First-principles data

* SrWO<sub>4</sub> (001)/In<sub>2</sub>S<sub>3</sub> (001) heterostructure: r2SCAN+rVV10 with HSE06 band edges valence offset (film less substrate) -2.28 eV, conduction offset (film less substrate) 1.74 eV
* dititanium carbide (#164): vdW-DF3-opt2 density of states within about 0.2 eV of the Fermi level 0.786 states/eV per atom, mean Fermi velocity 2.442 10⁵ m/s
* Ba<sub>2</sub>GeTe<sub>2</sub>Se<sub>2</sub>(10-4) surface (#11), terminated by Ba<sub>0.5</sub>Te<sub>0.5</sub> (out of Ba<sub>2</sub>GeTe<sub>2</sub>Se<sub>2</sub>) over half a layer of Ba<sub>2</sub>GeTe<sub>2</sub>Se<sub>2</sub>, Ba<sub>1.5</sub>GeTe<sub>1.5</sub>Se<sub>2</sub> (out of Ba<sub>2</sub>GeTe<sub>2</sub>Se<sub>2</sub>) and Ba<sub>2</sub>GeTe<sub>2</sub>Se<sub>2</sub>, from the bulk band edges: HSE surface electron affinity 2.20 eV
* Ba<sub>2</sub>ScAu<sub>3</sub>Sb<sub>4</sub> (#115): r2SCAN+rVV10 nearest neighbours (Au–Sb) 2.75 Å, nearest neighbours (Sc–Sb) 2.89 Å, nearest neighbours (Ba–Sb) 3.64 Å
* AmTi<sub>2</sub>O<sub>6</sub> (#12): r²SCAN distance to the next valence band of its spin 0.26 eV
* NaCeAu<sub>2</sub>P<sub>2</sub> (#164): r²SCAN absorption of a small sphere in water (400 to 700 nm) 12 μm²/μm³, absorption of a small sphere in water (700 to 1350 nm) 2.8 μm²/μm³
* Ca<sub>8</sub>AlSn<sub>2</sub> (#71): r²SCAN permittivity at 633 nm (ε1) 2.9, permittivity at 633 nm (ε2) 18
* CuAu-ordered In<sub>0.5</sub>Al<sub>0.5</sub>As: an independent-particle absorption spectrum (r2SCAN, shifted to HSE06's gap) theoretical height of the onset of absorption above the band gap 0.06 eV, birefringence at 589 nm 0.081, refractive index at 589 nm 3.45
* Sc<sub>2</sub>MgAg<sub>3</sub> (#123): r²SCAN (remark: metallic, and in good metals electrons carry most of the heat) bulk over shear modulus 2.53, longitudinal sound speed 4.42 km/s, transverse sound speed 2.25 km/s, mean sound speed 2.52 km/s, Debye temperature 280 K, minimum lattice thermal conductivity 0.69 W/(m K)
* yttrium vanadate (#141), point defect Cr<sub>V</sub>, 1 out of 8: r2SCAN+rVV10 net spin moment of the cell 1 μB, largest spin moment on one atom 0.832 μB
* Sc<sub>2</sub>InSb (#119): r²SCAN states at the Fermi level 0.47 per eV per atom
* FePtNi<sub>10</sub> (#12), -2.4% [010] uniaxial strain: optB86b-vdW net moment 0.76 μB/atom
* Au<sub>4</sub>Zn<sub>2</sub>Sn<sub>3</sub> (#12): r²SCAN states at the Fermi level 0.33 per eV per atom
* Hf<sub>2</sub>Ti<sub>2</sub>N<sub>3</sub>(001) surface (#12), t<sub>film</sub> = 15.2 Å: GGA-PBEsol density of states within about 0.2 eV of the Fermi level 0.575 states/eV per atom
* Rb2WBr2F4 (I4/mmm): r2SCAN+U+rVV10 electrons per atom (filled shells, F 2p) 5.6, band centre from the valence band top (filled shells, F 2p) -4.77 eV
* BaSc<sub>11</sub>Zr<sub>4</sub>N<sub>16</sub> (#139): r²SCAN net moment 0.00 μB/atom
* tetragonal YSi<sub>2</sub> (001) on NaErS<sub>2</sub> (10-14): r2SCAN+rVV10 with HSE06 band edges (remark: this method failed a lab check: a barrier's change between two metals on one substrate; 4f levels left out) electron barrier 0.85 eV, hole barrier 2.29 eV
* Hf<sub>3</sub>O (#155): r²SCAN states at the Fermi level 0.29 per eV per atom
* Sr<sub>3</sub>Cu<sub>2</sub>Si<sub>2</sub> (#12): r²SCAN absorption of a small sphere in water (400 to 700 nm) 23 μm²/μm³, absorption of a small sphere in water (700 to 1350 nm) 8.1 μm²/μm³
* high-temperature clinoenstatite (MgSiO3) (C2/c): r²SCAN energy of formation -3.06 eV/atom; vs experimental value: MgSiO3 (enstatite, Pbca): formation enthalpy = -1549 kJ/mol (298 K)
* silver gallium diselenide (#84), lattice parameters set to AuGaSe<sub>2</sub> values: M06-SX theoretical smallest direct gap 3.882 eV, median energy of the optical transitions 7.143 eV; vs experimental value: unstrained AgGaSe2 (I-42d): band gap = 1.7 eV (optical absorption edge)
* Li4TiTe3O12 (P2): r²SCAN field gradient Vzz (Ti) -2.95 ×10²¹ V/m², field gradient's asymmetry (Ti) 0.67, quadrupole coupling size (Ti) 17.6 MHz, highest NQR line (Ti) 3.60 MHz
* CdCrRh<sub>4</sub>Ga<sub>2</sub> (#123): PBEsol+DMFT largest lasting moment of a d shell in the paramagnet 3.237 μB, largest instantaneous moment of a d shell 3.513 μB
* LaVMn2 (P4/nmm): r²SCAN volume 19.4 Å³/atom
* ScRhSb (#62): r²SCAN energy of formation -0.98 eV/atom
* ordered BaCd<sub>0.5</sub>Zn<sub>0.5</sub>AsF (#115): r2SCAN shifted to the HSE06 gap refractive index at long wavelengths 2.71, electronic permittivity 7.34, refractive index at 589 nm 3.07, birefringence at long wavelengths 0.227, birefringence at 589 nm 0.407, onset of direct absorption at 1 per μm 2.34 eV
* Na2PbNiO4 (Pbcm): r2SCAN+U volume 12.0 Å³/atom
* Ti<sub>3</sub>TaC (#12): r²SCAN states at Fermi level with spin-orbit coupling 1.01 per eV per atom, cohesive energy with spin-orbit coupling 6.17 eV/atom
* Cu<sub>3</sub>MnO<sub>6</sub> (#65): r2SCAN+U states at the Fermi level per eV per atom of its element (Cu 3d) 0.14, states at the Fermi level per eV per atom of its element (Mn 3d) 0.21, states at the Fermi level per eV per atom of its element (O 2p) 0.20
* LaCu2GaSn (P4/nmm), (100) surface, 10.9 Å film: HSE theoretical band gap 0.00 eV
* CoIn4 (Im-3m): r²SCAN wavelength (dip in reflectance) 630 nm, reflectance (dip in reflectance) 52 %
* Si2Te (Cmcm), electrons: HSE06 + SOC highest power factor over relaxation time (with a coefficient of at least 100 microvolt per K, 300 K) 6.1 ×10¹⁰ W/(m K² s), highest power factor over relaxation time (with a coefficient of at least 100 microvolt per K, 600 K) 32 ×10¹⁰ W/(m K² s)